Calculated properties

With r2SCAN, we obtain for tetragonal Ni1 Pb1 in P4/nmm a mean atomic volume of 21 Å3/atom.
With HSE06, we obtain for hexagonal C2 Ge1 Mo4 Si1 in P-6m2 a mean atomic volume of 13 Å3/atom.
Calculations on triclinic As1 F12 Na6 in P-1 with r2SCAN yield a mean atomic volume of 13 Å3/atom.
Calculations on Ba3Sn3Si2O13 in P-62m with r2SCAN yield a mean atomic volume of 14 Å3/atom.
With r2SCAN, we obtain for cubic Ni1 S1 Sn1 in P2_13 a mean atomic volume of 17 Å3/atom.
Calculations on Pd2PtSb3 in P6322 with r2SCAN yield a mean atomic volume of 21 Å3/atom.
Calculations on ZrZnGa2 in P4/mmm (at 1.5 GPa) with MS-PBEl yield a mean atomic volume of 16 Å3/atom.
Calculations on monoclinic Ag1 In1 La4 in P2_1/m with r2SCAN yield a mean atomic volume of 32 Å3/atom.
Calculations on dehydroxylated pyrophyllite (Al2Si4O11) in P-1 with HSE06+D3(BJ) yield a mean atomic volume of 13 Å3/atom. Experiment gives it a volume of 13.02 Å³/atom (diffraction).
Calculations on tetragonal B1 Hf1 Ni1 Ru2 in P4/mmm with r2SCAN yield a mean atomic volume of 13 Å3/atom.
Calculations on tetragonal Ba1 In3 Pt1 in P4/nmm with r2SCAN yield a mean atomic volume of 27 Å3/atom.
With r2SCAN, we obtain for tetragonal Mo5 Sb4 in I4/m a mean atomic volume of 20 Å3/atom.
With HISS, we obtain for AgSeO3 in P21/m (+4.5% biaxial strain in the (001) plane) a mean atomic volume of 13 Å3/atom.
Calculations on monoclinic B2 Cu2 S1 Te3 in C2 with PBEsol yield a mean atomic volume of 19 Å3/atom.
Calculations on hexagonal Ce1 In1 Rh1 in P-62m with PBEsol yield a mean atomic volume of 21 Å3/atom.
With HISS, we obtain for Sr2AsBr in R-3m a mean atomic volume of 33 Å3/atom.